Simulation summary

Crystal; Symmetry; Case; measured; Method; Average volume per atom [Å^3/atom]
Sr3SiO5; I4/mcm, tetragonal; -; Sr3SiO5 (P4/ncc): volume 14.32 Å³/atom (diffraction); r²SCAN; 14.2
c-BP; -; at 20 GPa; BP (F-43m) at ambient pressure: volume 11.68 Å³/atom (diffraction); GGA-PBEsol; 10.5
K2Pb2O3; I213, cubic; -; volume 21.31 Å³/atom (diffraction); r²SCAN; 21.5
TaWMoP3; P3m1, trigonal; -; -; SevenNet-0 (machine-learned potential); 15.0
BaV3O6(AsO3)(TeO3); P63, hexagonal; -; -; GGA-PBEsol; 13.8
CaAg3; Pm-3m, cubic; -; -; GGA-PBE; 21.2
SnGe4C; I-4m2; -; -; GGA-PBEsol; 20.5
zinc-blende ZnO; -; (111)-plane biaxial strain: +2%; unstrained ZnO (P63mc): volume 11.90 Å³/atom (293 K, diffraction); PET-OMat-S (machine-learned potential); 12.7
CuAsSe2; Cm, monoclinic; -; -; r2SCAN+rVV10; 21.6
LuCo3O6; C2/m, monoclinic; -; -; r²SCAN; 10.5
C54 TiSi2; Fddd, orthorhombic; -; volume 14.14 Å³/atom (diffraction); MACE-MPA-0 (machine-learned potential); 14.0
BaPb3Se4; Pm-3m, cubic; -; -; GGA-PBE; 31.9
W2MoSe6; P-62m, hexagonal; -; -; r2SCAN+D4; 22.8
wurtzite ZnS; P63mc, hexagonal; at 4 GPa; ZnS (P63mc) at ambient pressure: volume 19.81 Å³/atom (diffraction); Stillinger-Weber (force field); 19.0
GeSb2SeTe3; Imm2, orthorhombic; at 3 GPa; -; GGA-PBE; 29.3
USeS; P-62m, hexagonal; -; -; r²SCAN; 22.2